In the lab, unstrained MgO (periclase, Fm-3m) shows a density of 3.6 g/cm³ (specific gravity). Within r2SCAN, h-BN-type magnesium monoxide (under biaxial strain of +1.5% in the (11-20) plane) is found to have a length of lattice vector a of 3.505 Å, a c-axis length of 4.237 Å, a D_calc of 3.016 g/cc, a mean distance to the closest neighbouring atom of 2.007 Å, a shortest O–neighbor distance in the first coordination shell of 2.007 Å and a maximum first-shell O–neighbour separation r_max of 2.119 Å.
FeB-type YPt (space group Pnma) was studied in r2SCAN0, where its length of lattice vector a equals 7.006 Å, its lattice constant b equals 4.521 Å and its c-axis length equals 5.541 Å.
Cu2InGaO4 (space group Pnnm) was studied in r2SCAN, where its length of lattice vector a equals 5.458 Å, its lattice constant b equals 11.47 Å, its c-axis length equals 3.129 Å, its D_calc equals 6.371 g/cc and its mean distance to the closest neighbouring atom equals 1.895 Å.
Experiment gives Bi2I4O13 (P212121) a = 5.683, b = 12.394, c = 16.849 Å (163 K, diffraction, on the paper's own axes). Bi2I4O13 (space group P212121) was studied in BLYP, where its length of lattice vector a equals 6.151 Å, its lattice constant b equals 12.784 Å and its c-axis length equals 17.485 Å.
HfRuIrAl (space group F-43m) was studied in r2SCAN, where its length of lattice vector a equals 6.242 Å, its D_calc equals 13.62 g/cc and its mean distance to the closest neighbouring atom equals 2.703 Å.
Ni4Ag3 (space group I4/mmm) was studied in PBEsol, where its length of lattice vector a equals 2.696 Å, its c-axis length equals 25.20 Å, its D_calc equals 10.12 g/cc and its mean distance to the closest neighbouring atom equals 2.509 Å.
Ti2NbV2Fe (space group C2/m) (under biaxial strain of -4.5% in the (100) plane) was studied in r2SCAN, where its length of lattice vector a equals 8.539 Å, its lattice constant b equals 4.895 Å, its c-axis length equals 4.696 Å, its D_calc equals 6.683 g/cc, its mean distance to the closest neighbouring atom equals 2.508 Å and its shortest Ti–neighbor distance in the first coordination shell equals 2.728 Å.
Ni replacing Ir (next to 4 Ir and 8 Nb) in Nb3Ir4Zn (space group P4/mmm) (sublattice concentration 1/16) was studied in r2SCAN, where its length of lattice vector a equals 2.875 Å, its c-axis length equals 14.73 Å, its average bond length at the dopant site (12 nearest neighbors) equals 2.817 Å and its relative change in volume per atom equals -0.562 %.